DD-r2SCANH run on ZnAl2GeO6 in R3 finished: computed minimum direct energy gap = 7.153 eV
GW (G0W0 from r2SCAN) run on RbAlTe2 in #140, constrained to the KAlTe2 lattice finished: computed minimum direct energy gap = 3.290 eV
DD-RSH-CAM run on In6WO12 in #148, (10-10) biaxial strain, ε∥ = +2.4%, ε⊥ = 0 finished: computed minimum direct energy gap = 4.077 eV
hybrid DFT (HSE06) run on Sn2ZrF8 in #12, +1.2% (001) biaxial strain finished: computed minimum direct energy gap = 5.179 eV
HSE12 run on Ga2BAs3 in #119, -1.5% (001) biaxial strain finished: computed minimum direct energy gap = 1.629 eV
hybrid DFT (HSE06) run on Y3ScO6 in #148, under an applied pressure of 8 GPa finished: computed minimum direct energy gap = 6.473 eV
DD-RSH-CAM+SOC run on W2SnS3Se3 in #8 finished: computed minimum direct energy gap = 0.682 eV
hybrid DFT (HSE06) run on MgZnGeS4 in #82, uniaxially strained by -2.4% along [110] finished: computed minimum direct energy gap = 3.471 eV
DFT-PBEsol run on CsHgBiBr3Cl3 in #1 (remark: doubtful: it relaxed to a cell whose proportions differ from the given one's by over 8%) finished: computed minimum direct energy gap = 2.711 eV
hybrid DFT (HSE06) run on Ga5AlP4Sb2 in #25, -0.75% (001) biaxial strain finished: computed minimum direct energy gap = 1.047 eV, strain energy = 1.031 meV atom⁻¹, ⟨σ∥⟩ (tension positive) = -0.967 GPa
hybrid DFT (HSE06) run on InGaAl2Sb4 in #156 finished: computed minimum direct energy gap = 0.593 eV
optB86b-vdW run on alpha-V2O5 in Pmmn, +3% biaxial strain in the (100) plane finished: computed minimum direct energy gap = 2.246 eV; vs measured: unstrained V2O5 (Pmmn): smallest direct gap = 2.3 eV (powder, diffuse reflectance)
DFT-PBEsol run on Be2Cd2STe3 in #115, constrained to the Be2Zn2STe3 lattice finished: computed minimum direct energy gap = 0.858 eV
HSE06+D3(BJ) run on TiS2 in R-3m, at 2 GPa finished: computed minimum direct energy gap = 1.177 eV
DFT (r2SCAN) run on boron arsenate in #216, constrained to the BNbO4 lattice finished: computed minimum direct energy gap = 2.242 eV
DD-PBE0 run on 15R-carborundum finished: computed minimum direct energy gap = 4.308 eV; vs measured: SiC (cubic, F-43m): smallest direct gap = 6.0 eV (300 K)
hybrid DFT (HSE06) run on NaMgAsO4 in #82 finished: computed minimum direct energy gap = 6.010 eV
hybrid DFT (HSE06) run on ZnInGaSe3Te in P1, +1.2% uniaxial strain along [100] finished: computed minimum direct energy gap = 1.954 eV, hole effective mass mh* harmonically averaged over directions = 0.348 m_e, strain energy = 0.320 meV atom⁻¹, σ (uniaxial, tension positive) = 0.424 GPa
DFT-PBEsol run on SrCu2O2 in #141, constrained to the BaCu2O2 lattice finished: computed minimum direct energy gap = 1.638 eV; vs measured: SrCu2O2 (I41/amd): band gap = 3.2 eV (p-type)
hybrid DFT (HSE06) run on Na2InBiCl6 in #146 finished: computed minimum direct energy gap = 3.891 eV
TASK run on Rb2AuRhF6 in #225 finished: computed minimum direct energy gap = 1.360 eV
GW (G0W0 from r2SCAN) run on InAl4N2P3 in #160, (0001) biaxial strain, ε∥ = +2%, ε⊥ = 0 finished: computed minimum direct energy gap = 0.916 eV
DFT (r2SCAN) run on LiBa2AgBr6 in #146 finished: computed minimum direct energy gap = 3.645 eV
hybrid DFT (HSE06) run on Ba2La2O5 in P21/c finished: computed minimum direct energy gap = 5.358 eV, median of the optical transition energies = 9.724 eV
TASK run on Al2NP in #8, (010) slab, 8.7 Å thick film finished: computed minimum direct energy gap = 2.069 eV
hybrid DFT (HSE06) run on normal spinel magnesium orthostannate in #227 finished: computed minimum direct energy gap = 3.749 eV
GLLB-SC run on BaSrPb2Se4 in P2/m finished: computed minimum direct energy gap = 2.769 eV
revPBE0 run on MgCd3Zn6S10 in #6 finished: computed minimum direct energy gap = 3.477 eV
rVV10 run on C16H4F6N2S2 in #2 finished: computed minimum direct energy gap = 2.215 eV
DFT-PBEsol run on MgO2 in Pa-3, +3% uniaxial strain along [001], other dimensions held finished: computed minimum direct energy gap = 3.926 eV; vs measured: MgO2 (Pa-3): optical gap = 4.41 eV (nanostructure, UV-Vis absorption)
hybrid DFT (HSE06) run on Al7PAs6 in #160 finished: computed minimum direct energy gap = 2.850 eV
SCAN run on AlGaTe3 in #25 finished: computed minimum direct energy gap = 0.696 eV